non-crystalline In$_2$O$_3$-ZnO (47.1 mol% In$_2$O$_3$, balance ZnO) was studied in r2SCAN+rVV10 (remark: a learned potential made the glass), where its density equals 6.553 g/cm³, its Young's modulus equals 101.559 GPa, its mean coordination of the cations equals 5.118, its mean bond length equals 2.111 Å and its formation energy equals -1.697 eV/atom. TeSe in P3121 was studied in optB86b-vdW, where its density equals 5.93 g/cm³ and its energy above competing phases equals 5 meV/atom. CaNi$_5$N$_4$ in No. 166 was studied in r2SCAN meta-GGA, where its density equals 6.04 g/cm³, its energy above competing phases equals 245 meV/atom, its cohesive energy equals 4.44 eV/atom and its states at Fermi level equals 0.58 per eV per atom. Ca4SnO5 in P21/c was studied in r2SCAN meta-GGA, where its density equals 3.77 g/cm³, its energy above competing phases equals 82 meV/atom and its cohesive energy equals 5.38 eV/atom. Ca3MgSb2N6 in C2/m was studied in r2SCAN+rVV10, where its density equals 5.22 g/cm³, its energy above competing phases equals -4 meV/atom and its cohesive energy equals 4.29 eV/atom. MoAl$_5$ in No. 182 was studied in r2SCAN meta-GGA, where its density equals 4.223 g/cm³, its mean distance to the nearest neighbour equals 2.739 Å, its lattice constant a equals 4.871 Å, its lattice constant c equals 8.836 Å and its shortest distance from Mo to another atom equals 2.736 Å. When MoAl5 (P6322) is measured, a = 4.912, c = 8.86 Å (diffraction). When MoAl5 (phase not stated) is measured, the density is 3.981 g/cm³ (X-ray). Within r2SCAN+rVV10, Bi2In4S9 in P21/m is found to have a density of 5.50 g/cm³, an energy above competing phases of 4 meV/atom and a cohesive energy of 3.56 eV/atom. Zn$_4$TeSe$_2$S in No. 121 was studied in r2SCAN+rVV10, where its density equals 5.25 g/cm³, its energy above competing phases equals 20 meV/atom and its cohesive energy equals 2.99 eV/atom. Within vdW-DF-cx, Y2N in R-3m is found to have a density of 5.19 g/cm³, an energy above competing phases of 59 meV/atom and a states at Fermi level of 0.71 per eV per atom. Within r2SCAN+rVV10, non-crystalline SiO$_2$-MgO-Y$_2$O$_3$-B$_2$O$_3$ (molar ratio 60.2:26.1:10.8:2.8) (remark: a learned potential made the glass) is found to have a density of 3.195 g/cm³, a Young's modulus of 90.366 GPa, a mean coordination of the cations of 4.606, a mean bond length of 1.899 Å and a formation energy of -3.126 eV/atom. Mn$_3$Fe$_2$CoNi$_3$ in No. 65 was studied in r2SCAN meta-GGA, where its density equals 7.80 g/cm³, its energy above competing phases equals 17 meV/atom, its cohesive energy equals 4.42 eV/atom and its states at Fermi level equals 0.38 per eV per atom. Within r2SCAN meta-GGA, SrZnB$_2$O$_5$ in No. 5 is found to have a density of 3.98 g/cm³, an energy above competing phases of 18 meV/atom and a cohesive energy of 5.90 eV/atom. Rb2Ba2Mg7Ga4F24 in P-3m1 was studied in r2SCAN meta-GGA, where its density equals 4.34 g/cm³, its energy above competing phases equals 121 meV/atom and its cohesive energy equals 4.60 eV/atom. Within r2SCAN+rVV10, amorphous Si76Al24 oxynitride with 16% N (remark: a learned potential made the glass) is found to have a density of 2.614 g/cm³, a Young's modulus of 103.987 GPa, a mean coordination of the cations of 4.032, a mean bond length of 1.682 Å and a formation energy of -2.635 eV/atom. Within r2SCAN+rVV10, non-crystalline Te$_{75}$Se$_{18}$Ga$_7$ (remark: a learned potential made the glass) is found to have a density of 5.495 g/cm³, a Young's modulus of 19.083 GPa, a mean coordination of 2.353, a mean bond length of 2.718 Å and a formation energy of 0.004 eV/atom. NbPtCo$_2$ in No. 38 was studied in DFT (PBEsol), where its density equals 13.01 g/cm³, its mean distance to the nearest neighbour equals 2.558 Å, its lattice constant a equals 4.227 Å, its lattice constant b equals 5.290 Å, its lattice constant c equals 9.270 Å and its mean distance from the Pt site to its 12 nearest neighbours equals 2.644 Å.